DFT results

compound  symmetry  system  method  remark  result  experiment
chalcostibite copper antimony disulfide  -  -  HSE  -  calculated minimum vertical gap between the valence and conduction bands 1.66 eV; calculated Eg (with SOC) 1.60 eV  smallest direct gap = 1.6 eV (300 K, optical absorption), optical gap = 1.4 eV (taken as an indirect edge, at an unstated temperature, by diffuse reflectance, on a powder)
Tl7Ru8O28  R-3m  -  r²SCAN  -  average volume per atom 12.3 A^3/atom  -
B8 magnesium telluride  -  (0001) biaxial strain, ε∥ = +1.5%, ε⊥ = 0  AM05  -  energy difference ΔE with respect to the unstrained lattice 4.042 meV/atom; mean in-plane stress σ∥ (positive = tensile) 1.633 GPa  -
Sc2Ni  C2/m  -  r²SCAN  -  unscreened plasma frequency 2.61 eV; RMS Fermi velocity 2.64 ×10⁵ m/s; resistivity–mean free path product (ρλ) 20.6 ×10⁻¹⁶ Ω m²; ħω_p,min 1.77 eV; maximum plasma frequency 3.37 eV; ρ × λ (best axis) 13.2 ×10⁻¹⁶ Ω m²  -
C6Al2Cl10N2S4  P-1  at 6 GPa  rVV10  -  CBM effective mass 1.38 m₀  -
MgCdO2  R-3m  Li on Mg's site  DD-RSH-CAM  further charges may be stable  (+1/-1) CTL above the VBM 1.24 eV; (+1/-1) CTL below the CBM 2.79 eV  -
ZrO2 (zirconia)  Pca21  Ga interstitial (Ga_i)  r2SCAN, against HSE06's band edges  -  donor CTL below the CB minimum 1.13 eV; defect acceptor level above the valence band edge 4.37 eV; depth of the defect's deepest level from the nearer band edge 1.80 eV  -
CuTa2S4  Pmc21  -  r²SCAN  -  modulus of elasticity in shear 50 GPa; Young's modulus E 127 GPa  -
Pb2HgF6  Cmce  -  GW (G₀W₀@r2SCAN)  -  calculated energy gap 5.13 eV  -
SrMg3SiN4  I41/a  -  r²SCAN  -  EFG Vzz (Sr) 9.53 ×10²¹ V/m²; Sr quadrupolar asymmetry parameter ηQ 0.73; unsigned quadrupole coupling constant (QCC) of Sr 70.3 MHz; position of the highest-frequency peak in the strontium NQR spectrum 11.2 MHz; EFG Vzz (Si) 1.52 ×10²¹ V/m²; Si quadrupolar asymmetry parameter ηQ 0.55  -
1T-TiSeS  -  -  r2SCAN+D4  -  density 4.20 g/cm^3; energy above the convex hull of competing phases -3 meV/atom; density of states at the Fermi level 0.10 per eV per atom  -
Nd(0001) (P63/mmc)/CaO2(001) (I4/mmm) Schottky contact  -  -  r2SCAN+rVV10 with HSE06 band edges  this method failed a lab check: a barrier's change between two metals on one substrate; 4f levels left out  electron Schottky barrier 1.40 eV; hole Schottky barrier 3.71 eV  -
Fe3Pd4Cu  P4/mmm  (112) surface  r²SCAN  -  γ_surf 1.71 J m-2  -
LaCu6As2  P4/mmm  -  WC  -  electronic DOS in a window of about ±0.2 eV centered on the Fermi energy 0.373 states/eV per atom  -
Hf5ZrTi2N4  P1  F substituting for N (next to 3 Hf, 2 Ti and 1 Zr), 1 in 12  r²SCAN  -  substitutional energy 0.70 eV  -
Ba2ThPoO6  R-3  -  HSE  -  calculated minimum vertical gap between the valence and conduction bands 4.03 eV; calculated Eg (with SOC) 2.94 eV; calculated direct gap Eg,dir with spin-orbit coupling included 2.94 eV  -
CsLiNiF6  P312  constrained to the CsLiPdF6 lattice  HSE  -  lowest zone-center optical phonon frequency (negative if imaginary) 41.68 cm^-1  -
Sc2BiSb  P63/mmc  -  HSE  -  calculated energy gap 0.00 eV  -
HfSeTe  C2/m  nanosheet, 2 monolayers  r2SCAN+D3(BJ)  -  cleavage energy Ecl 0.35 J m-2  -
Nb3V2Rh  Cmmm  -  r²SCAN  -  Re(ε) at 633 nm -7.1; absorptive part ε2 of the complex permittivity for 633 nm light 28  -
Ba2Nb5O9(001) (P4/mmm)/Cu3NbSe4(100) (P-43m) Schottky contact  -  -  r2SCAN+rVV10 with HSE06 band edges  this method failed a lab check: a barrier's change between two metals on one substrate  electron Schottky barrier 0.30 eV; hole Schottky barrier 1.85 eV  -
InGa3AsSb3  Cm  -  GGA-PBEsol  without LO-TO splitting  highest optical phonon frequency at Γ 177 cm^-1  -
SrBiO3(010) (P21/c) deposited on ZrOS(110) (P213)  -  -  r2SCAN+rVV10 with HSE06 band edges  -  VBO (SrBiO3 − ZrOS) -0.316 eV; CBO (SrBiO3 − ZrOS) -2.71 eV  -
Mg2IrAu  Fm-3m  -  r²SCAN  -  heat of formation -0.45 eV/atom  -
KTmMgBr6  P-31c  -  r2SCAN+rVV10  4f levels left out  E_hull 15 meV/atom; density 4.00 g/cm^3  -
CrVSe4  P2/m  -  r2SCAN+rVV10  -  average volume per atom 20.5 A^3/atom  -
Rb2SnP2  Ibam  -  r2SCAN+rVV10  -  occupied P 3p band centre relative to the VBM -1.55 eV  -
Pd9AlSn2  P4/mmm  -  r²SCAN  -  ε2^inter(3 eV) 12; ε2^inter(5 eV) 5.2  -
scheelite-structured BaWO4(001)–Cd(0001) interface  -  -  r2SCAN+rVV10 with HSE06 band edges  -  electron Schottky barrier 1.88 eV  -
PbUO4 (lead uranate)  Pbcm  U vacancy (VU)  r2SCAN with HSE06 band edges  -  unpaired-electron count n_unp at a net charge of -1 1; unpaired-electron count n_unp at a net charge of -2 0.00; unpaired-electron count n_unp at a net charge of -4 0.00; unpaired-electron count n_unp at a net charge of -6 0.00  -
ZrTi2C3  P-3m1  -  r²SCAN  -  ρλ along the worst axis 26.6 ×10⁻¹⁶ Ω m²  -
RhTi6S12  C2/m  -  r²SCAN  -  bulk modulus 65 GPa  -